Calculated properties

Formula & Symmetry & Theory & Phonon contribution to the entropy (T = 50 K) [J/(mol K)] & Phonon contribution to the entropy (T = 100 K) [J/(mol K)] & Phonon contribution to the entropy (T = 200 K) [J/(mol K)] & Phonon contribution to the entropy (T = 298 K) [J/(mol K)] & Phonon contribution to the entropy (T = 600 K) [J/(mol K)] & Phonon contribution to the entropy (T = 1000 K) [J/(mol K)] & experimental value \\
\hline
Tl$_{2}$CdGeTe$_{4}$ & I$\bar{4}$2m & r²SCAN+rVV10 & 112.8 & 216.8 & 342.4 & 419.2 & 557.6 & 659.2 & - \\
Ca$_{4}$O$_{3}$F$_{2}$ & C2/m & r2SCAN meta-GGA & 6.3 & 36.0 & 119.7 & 189.9 & 333.0 & 444.6 & - \\
NaAgO & I4/mmm & r2SCAN meta-GGA & 11.1 & 30.9 & 63.9 & 88.5 & 136.8 & 174.3 & - \\
Ga$_{2}$S$_{3}$ & I4$_{1}$md & r²SCAN+rVV10 & 17.5 & 48.5 & 103.5 & 145.0 & 226.5 & 289.0 & Ga2S3 (monoclinic ordered metal-deficient zinc blende, Cc): standard entropy = 142.8 J/(mol K) (powder, 298 K, integration of measured heat capacity) \\
Ag2CdSiSe2S2 & C2 & r2SCAN meta-GGA & 64.8 & 135.2 & 238.4 & 308.8 & 441.6 & 542.4 & - \\
RbCaAs & P4/nmm & r²SCAN+rVV10 & 24.3 & 56.7 & 101.1 & 129.6 & 180.9 & 218.7 & - \\
SmRhO3 & Pnma & r2SCAN meta-GGA & 6.5 & 25.5 & 66.0 & 101.5 & 177.5 & 238.5 & - \\
V4AlC3 MAX phase & P63/mmc & r2SCAN meta-GGA & 1.6 & 16.0 & 66.4 & 116.0 & 230.4 & 326.4 & - \\
NbAs & I41md & r2SCAN meta-GGA & 2.4 & 13.6 & 37.4 & 55.0 & 88.2 & 113.4 & - \\
LiHgPS4 & I-4 & r2SCAN meta-GGA & 39.9 & 84.7 & 158.9 & 214.9 & 326.9 & 413.7 & - \\
BaSnS2 & P21/c & r²SCAN+rVV10 & 25.6 & 62.4 & 117.6 & 154.0 & 222.0 & 272.4 & - \\
MgO & P6$_{3}$mc & r2SCAN meta-GGA & 0.8 & 4.4 & 16.6 & 29.0 & 58.0 & 82.2 & MgO (Fm-3m): standard entropy = 6.4 cal/(mol K) (298 K, low-temperature heat capacity) \\
TiNb(PO$_{4}$)$_{3}$ & R3c & r2SCAN meta-GGA & 20 & 68 & 175 & 270 & 495 & 690 & - \\
Cu2SiSeS2 & Imm2 & r2SCAN meta-GGA & 21.0 & 61.8 & 130.8 & 181.2 & 279.0 & 354.0 & - \\
AgNi(SO$_{4}$)$_{2}$ & P$\bar{1}$ & r²SCAN+U & 25 & 72 & 158 & 230 & 391 & 530 & - \\
MgTiN$_{2}$ & Pnma & r2SCAN meta-GGA & 1.2 & 8.0 & 31.2 & 55.6 & 112.8 & 160.4 & - \\